Simulation summary

ScAlN2 (P4/mmm), -1.5% strain along the [110] axis, no transverse cell relaxation by CHGNet 0.3.0 (machine-learned potential) => energy relative to the unstrained cell 2.131 meV/atom, uniaxial stress, positive in tension -4.635 GPa
WSeTe, neutral Te vacancy in a sheet, 36-atom cell by rev-vdW-DF2 (remark: doubtful) => electron affinity 4.5 eV
Cu4VSeCl6 (F-43m) by r2SCAN+U => bulk modulus 45 GPa
K2ZnO2 (Ibam) by HSE => energy of formation -1.3 eV per atom
Li3Cr2O5 (P-1) by r2SCAN+U => net moment 0.0 μB per atom
antifluorite Li2Se by PW91 => hole mass (harmonic mean over directions) 0.603 m_e
Sc2GaC2 (I4/mmm) by AM05 => volume 13 Å³ per atom
β-PbO2 (P42/mnm) by GGA-PBEsol => elastic constant C11 125.1 GPa, elastic constant C12 125.9 GPa, elastic constant C13 116.3 GPa, elastic constant C33 262.3 GPa, elastic constant C44 43.97 GPa
TiWC2 (P63/mmc) by r²SCAN => energy of formation -0.6 eV per atom
LaPd (Fm-3m) by r²SCAN => net moment 0.0 μB per atom
Ti3GaC2 (P63/mmc), interstitial He by r²SCAN => binding energy of one added He atom -1.89 eV, volume that one added He atom takes up 4.9 Å³, change of the cell's net moment with one He atom added 0.00 μB
LaYW2C3 (Cm) by r²SCAN => volume 16 Å³ per atom
BNO4 (I-4) by PET-OMAD-S (machine-learned potential) => lowest optical phonon at the zone centre (negative if imaginary) 294.2 cm⁻¹, mean lattice thermal conductivity at 300 K 75.75 W/(m K), lattice thermal conductivity across the c axis at 300 K 75.94 W/(m K), lattice thermal conductivity along the c axis at 300 K 75.37 W/(m K), mean lattice thermal conductivity at 300 K with a single isotope of each element 76.47 W/(m K)
hexagonal VB2, ε_[11-20] = +0.75%, uniaxial by GGA-PBEsol => volume 8 Å³ per atom [experimental value: unstrained VB2 (P6/mmm): volume 7.82 Å³/atom (diffraction)]
GdRh2Al3 (P6/mmm) by r²SCAN => energy of formation -0.9 eV per atom
Hf3Zr3CN5 (P2/m) by GGA-PBEsol => density of states within about 0.4 eV of the Fermi level 0.288 states/eV per atom
LiIrSb (F-43m), wavelength: 633, thickness: 10 by GGA-PBEsol => contrast of the reflectance between polarisations at 633 nm 0 points, mean absorption of a small sphere in water from 400 to 700 nm 24.1 μm² per μm³, mean absorption of a small sphere in water from 700 to 1350 nm 4.8 μm² per μm³, mean ε2 of the transitions between bands from 800 to 2500 nm 22.9
L12 ScPd3 (Pm-3m) by r²SCAN => energy of formation -0.9 eV per atom
CuMg4Ni2O8 (P-1) by r²SCAN => density 4.66 g/cm³, energy above competing phases 36 meV/atom, cohesive energy 4.88 eV/atom
BiSbF6 (Pm) by r2SCAN+rVV10 => volume 14 Å³ per atom
Au2Mg (I4/mmm) by GGA-PBEsol => lowest optical phonon at the zone centre (negative if imaginary) 87.56 cm⁻¹
Tl2CuCoCl6 (I4/m) by r2SCAN+U+rVV10 => density 5.36 g/cm³, energy above competing phases 20 meV/atom
LiCuH3 (Pm-3m) by r2SCAN with the coupling to phonons => Sommerfeld coefficient γ in r2SCAN 2.06 mJ/(mol K²)
Pb3(AsO4)2 (R-3m) by GGA-PBE => energy of formation -1.3 eV per atom [experimental value: Pb3(AsO4)2 (phase not stated): formation enthalpy -1.4193 eV/atom (single crystal, 298.15 K)]
Mg2In (Pnma) by r²SCAN => width of the hyperbolic range of photon energy 0.00 eV, chroma C* 1, lightness L* 94, redness a* 0.00, yellowness b* 1, least plasma energy over polarisations 6.39 eV
wurtzite BP (P63mc) by GGA-PBEsol => mean electron mass 0.34 electron masses [experimental value: BP (zincblende, F-43m): electron mass 0.67 m_e (300 K)]
Li10AuN3 (Pmmm) by r2SCAN+rVV10 => mean electron mass 0.37 electron masses
SrIn2Sn (P4/mmm) by r²SCAN => energy of formation -0.4 eV per atom
antifluorite Rb2S, -1.6% equibiaxial strain in (001) by GGA-PBEsol => density 3.081 g/cm³, mean distance to the nearest neighbour 3.288 Å, shortest distance from S to its first shell of neighbours 3.288 Å, longest distance from S to its first shell of neighbours 3.288 Å, strain normal to the (001) plane 1.184 % [experimental value: unstrained Rb2S (cubic, Fm-3m): density 2.91 g/cm³ (298 K)]
ZrTiO4 (Pc) by r²SCAN => static permittivity 43 [experimental value: ZrTiO4 (Pbcn): static permittivity 39 (ceramic)]
NaAgTe (P4/nmm) by r2SCAN+rVV10 => volume 25 Å³ per atom
LiTaSiO5 (P21/c) by r2SCAN+rVV10 => density 5.19 g/cm³, energy above competing phases -4 meV/atom, cohesive energy 6.64 eV/atom